Simulation summary

| crystal | symmetry | case | functional | remark | low-frequency dielectric constant | lab value |
|---|---|---|---|---|---|---|
| RbY2TlSe4 | P-6m2 | - | DFT (PBEsol) | - | 15.2 | - |
| Ba2SrSO6 | Fm-3m | at 3 GPa | DFT (r2SCAN) | - | 14.3 | - |
| 1T-ZrS2 | P-3m1 | - | BLYP | it relaxed far from the starting structure | 24.8 | static permittivity = 34.5 (CdI2 type, in the basal plane, 298 K, from oscillator fit to reflectance, infrared reflectance) |
| Ca4MnS5 | I-4 | - | r2SCAN+rVV10, with HSE06's ε∞ | - | 6.2 | - |
| orthorhombic WMg5C4 | Pmmn | - | r2SCANh | - | 13.8 | - |
| NaRa2O6Br | Fm-3m | - | r2SCAN+D3(BJ) | - | 11.1 | - |
| monoclinic Rb2TeBr4I2 | C2/m | - | DFT (PBEsol) | - | 9.0 | - |
| CaVO2 | R-3m | - | r2SCAN+U and HSE06 | - | 9.8 | - |
| orthorhombic ZnCaBaS3 | Cmcm | - | DFT (r2SCAN) | - | 12.0 | - |
| tetragonal HgCu2O4 | I4_1/a | - | DFT (r2SCAN) | - | 15.9 | - |
| rhombohedral WHfMgO6 | R3 | - | DFT (r2SCAN) | - | 25.4 | - |
| CsHSe | P21/m | - | DFT (r2SCAN) | - | 5.9 | - |
| YAgOSe | R-3m | - | DFT (PBEsol) | doubtful | 15.4 | - |
| tetragonal PbCa4Te5 | I4/mmm | at 1 GPa | DFT (PBEsol) | doubtful | 22.3 | - |
| BaAuF4 | I4/mcm | - | r2SCAN and HSE06 | - | 6.6 | - |
| AgBiTeSe | P63mc | - | r2SCAN and r2SCAN+rVV10 | - | 53.6 | - |
| orthorhombic TiZnN2 | Pna2_1 | - | DFT (r2SCAN) | - | 14.7 | - |
| xenotime TbPO4 | - | - | RPBE | - | 10.0 | static permittivity = 8.5 (ceramic, microwave frequency) |
| hexagonal TiSiO4 | P6_3mc | - | DFT (PBEsol) | - | 4.8 | Ti0.5Si0.5O2 (alloy): static permittivity = 23 (sol-gel film calcined at 600 C, 0.5 kHz to 13 MHz, approximate) |
| rhombohedral TiSc3Ag3Se8 | R-3m | - | DFT (r2SCAN) | - | 49.9 | - |
| monoclinic MoMgCa2O6 | P2_1/c | - | DFT (r2SCAN) | - | 22.0 | - |
| Mg3Ni3PtO8 | R-3m | - | r2SCAN+U and HSE06 | - | 9.4 | - |
| rhombohedral C18H6Mg3O12 | R-3 | - | r2SCAN and r2SCAN+rVV10 | - | 5.3 | - |
| Mg3Cr2Si3O12 | Ia-3d | - | r2SCAN+U and HSE06 | - | 13.6 | - |
| orthorhombic BaB4O7 | Pmn2_1 | - | DFT (r2SCAN) | - | 9.0 | - |
| cubic Sc2O3 | Ia-3 | - | DFT (LDA) | - | 15.7 | static permittivity = 14 |
| orthorhombic MoWTe4 | Cmm2 | - | r2SCAN and r2SCAN+rVV10 | - | 15.2 | - |
| cubic spinel Ga2ZnO4 | - | - | hybrid DFT (HSE06) | - | 10.5 | static permittivity = 11.3 (single crystal, capacitance) |
| hexagonal Sr3Ba3As4P2 | P-62m | - | r2SCAN and r2SCAN+rVV10 | - | 12.1 | - |
| CuZn2TeO6 | P21/c | - | r2SCAN and HSE06 | - | 15.0 | - |
| orthorhombic SiS2 | Fdd2 | - | DFT (PBEsol) | - | 6.3 | - |
| Mg3Hf2ZrIr3In3 | Imm2 | - | DFT (PBEsol) | doubtful | 35.8 | - |